tetragonal Au4CaPd2 (space group No. 139)
functional: r²SCAN
volume: 18.5 Å^3/atom

monoclinic Mg3S2SeTe3Zn3 (space group No. 8)
functional: GGA-PBEsol
volume: 26.0 Å^3/atom

tetragonal Ir4SrZn8 (space group No. 139)
functional: r²SCAN
volume: 15.9 Å^3/atom

ZrCu3 (space group P63/mmc)
functional: AM05
volume: 14.1 Å^3/atom

monoclinic Na4P4O12·4H2O (space group P21/c)
functional: r²SCAN
volume: 11.3 Å^3/atom
expt.: volume 11.51 Å³/atom (diffraction)

monoclinic AuMgSe2Tl (space group No. 13)
functional: r2SCAN+rVV10
volume: 26.5 Å^3/atom

ScMg0.5Al0.5 (space group Pm-3m), random alloy
functional: r²SCAN
volume: 21.0 Å^3/atom

tetragonal NNbNiO (space group No. 129)
functional: GGA-PBEsol
volume: 9.2 Å^3/atom

tetragonal CuFeZr2 (space group No. 123)
functional: r²SCAN
volume: 17.0 Å^3/atom

B2 OZn
functional: r²SCAN
volume: 9.3 Å^3/atom
expt.: OZn (P63mc): volume 11.90 Å³/atom (298 K, diffraction)

C4N5Te3 (space group P-1)
functional: r2SCAN+D3(BJ)
volume: 16.4 Å^3/atom

monoclinic GeNb4O32Sr23 (space group No. 8)
functional: r²SCAN
volume: 17.4 Å^3/atom